First-principles data

| compound | space group | case | lab value | functional | calculated band gap [eV] |
|---|---|---|---|---|---|
| GaYBa2Te5 | Cmc2_1 | geometry: r2SCAN-rVV10 | band gap = 1.08 eV (powder, diffuse reflectance) | r2SCAN0 | 1.88 |